DFT results

Crystal & Symmetry & Case & lab value & Theory & Remark & Result \\
\hline
Y$_{4}$Ta$_{2}$Ga$_{3}$C$_{3}$ (yttrium tantalum gallium carbide) & No. 15 & - & - & r2SCAN meta-GGA & - & distance between the nearest tantalum and carbon atoms 2.13 Å; distance between the nearest yttrium and carbon atoms 2.50 Å; nearest-neighbour Ga–Ga distance 2.57 Å \\
Co$_{3}$RhTe$_{8}$ (cobalt rhodium telluride) & No. 12 & - & - & r²SCAN+rVV10 & - & exfoliation energy 39.8 meV/Å^2; E$_{exfoliation}$ 165 meV/atom; monolayer WF 5.19 eV; layer thickness between outermost atomic planes 3.01 Å; d$_{interlayer}$ (bulk) 5.52 Å \\
1T-PdSe2 & P-3m1 & +2.25% shear strain between [0001] and [1-100] & unstrained PdSe2 (orthorhombic puckered pentagonal layered, Pbca): highest zone-centre phonon = 271.5 cm⁻¹ (300 K, Raman) & HISS & without LO-TO splitting & highest-frequency Γ mode without LO–TO splitting 265 cm⁻¹ \\
SrLa$_{2}$Te$_{4}$ (strontium lanthanum telluride) & No. 122 & - & - & G₀W₀@r²SCAN (with r²SCAN's spin-orbit coupling added) & - & computed direct QP gap (G₀W₀+SOC) 2.05 eV; computed E$_{g}$,dir − E$_{g}$ (G0W0+SOC) 0.00 eV \\
BaMg$_{2}$P$_{2}$(10-11) on CuInSe$_{2}$(101) & - & - & - & r²SCAN+rVV10 with HSE06 band edges & - & valence band offset ΔE$_{v}$ (positive if lower in CuInSe$_{2}$) 0.258 eV; conduction band offset ΔE$_{c}$ (positive if lower in CuInSe$_{2}$) 1.27 eV \\
MgGaAlO$_{4}$ (magnesium gallium aluminum oxide) & No. 91 & temperature: 600 K & - & r2SCAN meta-GGA & - & lattice thermal conductivity κ$_{L}$ 17 W/m-K; isotopically pure κ$_{ph}$ 17 W/m-K; lattice thermal conductivity at a grain size of 100 nm 10 W/m-K; lattice thermal diffusivity α$_{L}$ 4.3 mm²/s; constant-volume volumetric heat capacity ρc_v 3.87 MJ/(m³ K); anharmonic linewidth/frequency (heat-capacity-weighted, %) 1.6 \\
ordered HfSe$_{0.5}$S$_{1.5}$ & No. 164 & - & - & r²SCAN+rVV10 & - & F$_{vib}$(50 K) 36 meV/atom; F$_{vib}$(100 K) 32 meV/atom; F$_{vib}$(200 K) 14 meV/atom; F$_{vib}$(298 K) -14 meV/atom; F$_{vib}$(600 K) -142 meV/atom; F$_{vib}$(1000 K) -370 meV/atom \\
Sb$_{2}$TeSe$_{2}$ & No. 160 & - & - & r²SCAN+rVV10 & - & ρ$_{calc}$ 6.05 g/cm^3; decomposition energy ΔE$_{d}$ (compound minus competing phases) 9 meV/atom; E$_{coh}$ 2.93 eV atom⁻¹ \\